Calculated properties

r2SCAN meta-GGA run on L12 PdCu3 (Pm-3m) finished: volume = 12.4 Å³/atom; vs lab value: volume = 12.56 Å³/atom (diffraction)
HSE06+D3 run on InAl2Se3 (#12) finished: volume = 27.2 Å³/atom
r2SCAN meta-GGA run on Zr3Fe7ZnAl (#160) finished: volume = 14.4 Å³/atom
r2SCAN meta-GGA run on Nb3Mo2Rh (P4/mmm) finished: volume = 16.5 Å³/atom
r2SCAN meta-GGA run on TaOs4Al3 (P4/mmm) finished: volume = 14.1 Å³/atom
r2SCAN meta-GGA run on BaSr2Zn (#99) finished: volume = 44.3 Å³/atom
DFT (PBEsol) run on Cu2AlGaS4 (#82), SL with (m, n) = (1, 1) finished: volume = 18.2 Å³/atom
r2SCAN meta-GGA run on Ag6Ge2O7 (#4), under uniaxial strain of -2% in the [001] direction finished: volume = 14.5 Å³/atom; vs lab value: unstrained Ag6Ge2O7 (P21): volume = 14.50 Å³/atom (diffraction)